DFT results

According to r2SCAN meta-GGA, Sr3Ag2Al9 [#71] has an atomic volume of 21.6 A^3/atom.
According to GW (G0W0 from r2SCAN), In6TeO12 [#148] has a theoretical direct gap Eg^dir of 3.20 eV, a quasiparticle weight at the valence band maximum of 0.77, a renormalisation factor Z at the conduction-band minimum of 0.83, a theoretical Eg (with SOC) of 3.20 eV and a theoretical smallest same-k valence-to-conduction gap with SOC of 3.20 eV.
At the r2SCAN meta-GGA level, ErAu2In [#225] shows an atomic volume of 20.5 A^3/atom. In the lab, it shows a volume of 20.21 Å³/atom (diffraction).
At the r2SCAN+rVV10 level, cubic CoSi(110) with an orthorhombic FeAl6(100) overlayer shows an interfacial work of separation of 2.95 J m⁻², a shortest distance across the interface of 2.28 Å and a work function of the film minus that of the substrate of -1.11 eV.
According to r2SCAN+rVV10, tetragonal Cu2ZnGeSe4(001) with an orthorhombic Sr3Sn2O7(100) overlayer has an interfacial work of separation of 0.82 J m⁻², a shortest distance across the interface of 1.93 Å and a dipole potential step across the interface of -2.11 eV.
According to r2SCAN meta-GGA, La3RhPdPtSn3 [#174] has a bulk resistivity times mean free path along the axis where the product is largest of 45.1 ×10⁻¹⁶ Ω m².
At the HSE12s+SOC level, Hg5Se2Te3 [#160] shows a theoretical band gap Eg of 0.00 eV.
At the HSE06 hybrid DFT level, Cs4PmAc3S8 [#166] (remark: 4f levels left out) shows a theoretical band gap Eg of 3.40 eV.
At the r2SCAN meta-GGA level, SrTaO3 [#127] shows a reflectivity at 450 nm of 5 %, a reflectivity at 550 nm of 18 %, a reflectivity at 633 nm of 80 % and a reflectivity at 650 nm of 84 %.
According to r2SCAN+rVV10, K5CuAs2 [P63/mmc] has a Vzz at the Cu nucleus of -9.01 ×10²¹ V/m², an asymmetry parameter η of the Cu EFG tensor of 0.00, an absolute value of eQV_zz/h at the copper nucleus of 47.9 MHz, a highest zero-field quadrupole resonance frequency of the Cu nuclei of 24.0 MHz, a Vzz at the As nucleus of 0.37 ×10²¹ V/m² and an asymmetry parameter η of the As EFG tensor of 0.00.
According to r2SCAN meta-GGA, Cs2Tl2IrO4 [#12] has an average spin moment per Ir atom including induced moments of 2.91 μB.
According to r2SCAN meta-GGA, glaserite-type Cs3NaMo2O8 (remark: without LO-TO splitting) has a top zone-centre optical mode of 910 cm^-1.
According to HSE06 hybrid DFT, SiGe5N8 [#9] (remark: doubtful: it includes the strain energy of another functional's geometry) has an alloy formation enthalpy from the P31c parent compounds Si3N4 and Ge3N4 of 0.749 meV per atom.
According to G0W0 from r2SCAN (with r2SCAN's spin-orbit coupling added), Sr2Ga2O5 [#46] has a theoretical minimum direct band gap (G0W0+SOC) of 4.16 eV and a theoretical offset of the smallest direct gap above the band gap in G0W0 with SOC of 0.00 eV.
At the r2SCAN meta-GGA level, Ba3Rh2O9 [#167] (at 600 K) shows a wavenumber below which modes carry 50% of the heat in a polycrystal with 100 nm grains of 53 cm^-1 and a wavenumber below which modes carry 90% of the heat in a polycrystal with 100 nm grains of 250 cm^-1.
According to r2SCAN meta-GGA, Y5Ta2O12 [#12] (remark: has imaginary modes; may be too low, without LO-TO splitting) has an ω_max of 770 cm^-1.
According to DFT (PBEsol), W2Rh2CoAl5 [#1] (P1 order) has a theoretical band gap Eg of 0.00 eV.
At the r2SCAN+rVV10 and r2SCAN level, LaAlTe2 [#6] shows a stiffness coefficient c46 of 1.5 GPa.
At the r2SCAN meta-GGA level, TiRh3 [P63/mmc] shows a plasma frequency of 5.12 eV, a Fermi velocity vF (rms) of 4.38 ×10⁵ m/s, a ρ0λ product of 9.01 ×10⁻¹⁶ Ω m², an ωp,min of 4.83 eV, a max. plasma freq. of 5.66 eV and a product of bulk resistivity and mean free path (ρ0λ) along the optimal axis of 7.69 ×10⁻¹⁶ Ω m².
At the r2SCAN meta-GGA level, LaMgPtAl [#36] shows a CIE L* of 79, an a* of -1, a b* coordinate in CIELAB colour space of 0.00 and a C* of 1.
According to r2SCAN+rVV10 with HSE06 band edges, a S vacancy (V_{S}) in Cd2ZnSe2S [#36] (remark: further charges may be stable) has a ZPL (h⁺ capture at q = +1) of 1.18 eV, a Franck-Condon shift dFC for capture of a hole by a center of charge +1 of 1.10 eV, a ⟨ħω⟩ (h⁺ capture, initial q = +1) of 9 meV, a lower bound to the Huang-Rhys S factor for hole capture at a centre in charge state +1 of 123.2 and a classical barrier for nonradiative hole capture in charge state +1 of 0.00 eV.
According to r2SCAN+rVV10, Na2Zn2(C2O4)3·2H2O [#14] has a bulk-to-shear modulus ratio of 2.38, a longitudinal speed of sound of 4.56 km/s, a transverse sound velocity of 2.37 km/s, an average sound velocity of 2.65 km/s, a T_Debye of 357 K and a minimum phonon thermal conductivity of 1.1 W/(m·K).
According to r2SCAN+rVV10, CsAgScTe3 [#11] has a Vzz at the Sc nucleus of -1.60 ×10²¹ V/m², an asymmetry parameter η of the Sc EFG tensor of 0.75, an absolute value of eQV_zz/h at the scandium nucleus of 8.49 MHz and a highest zero-field quadrupole resonance frequency of the Sc nuclei of 1.71 MHz.
At the r2SCAN shifted to the HSE06 gap level, Sr3Al3NbSi2O14 [P321] shows a no(589 nm) of 1.76 and a real part of the refractive index for E ∥ c at 589 nm of 1.79.
At the r2SCAN meta-GGA level, Hf5TaC6 [#12] shows a unit-cell parameter a of 5.634 Å, a unit-cell parameter b of 9.761 Å, a unit-cell parameter c of 5.635 Å, a calculated density of 13.02 g cm⁻³, a mean nearest-neighbour distance of 2.280 Å and a lattice angle β of the conventional cell of 109.5 degrees.
According to r2SCAN+rVV10 shifted to the HSE06 gap, C5H4Br2S4 [#14] has a direct optical absorption onset E_onset at 1 μm⁻¹ of 3.09 eV, a theoretical offset of the absorption onset above the band gap of 0.04 eV, a direct optical absorption onset E_onset at 10 μm⁻¹ of 3.10 eV, a direct absorption coefficient at 589 nm of 0.00 per μm and an ideal solar cell efficiency for a 0.5 μm thick absorber with direct absorption only of 3.5 %.
According to DFT (PBEsol), Cu2ZnZrSe3Te [#8] has a hole eff. mass (directional harmonic avg.) of 0.227 m₀.
According to SevenNet-0 (machine-learned potential), CuNiSn4 [#123] has a formation energy per atom of -0.10 eV/atom.
According to r2SCAN meta-GGA, Y2Pd4In3 [#64] has a 5p orbital population per In atom (occupied states) of 2.2 and a centre of gravity of the occupied In 5p states with respect to the Fermi energy of -2.92 eV.
At the r2SCAN+rVV10 level, C8H5BrN2S [#2] shows an absolute value of eQV_zz/h at the bromine nucleus of 623 MHz and a highest zero-field quadrupole resonance frequency of the Br nuclei of 312 MHz.
According to r2SCAN+rVV10, amorphous Zn56Si30Sn14 oxide (remark: a learned potential made the glass) has an ion-clamped dielectric constant of 3.31 and a static dielectric constant (electronic + ionic) of 9.87.
According to r2SCAN meta-GGA, Ca5STe4 [#119] has a me* of 1.11 m₀.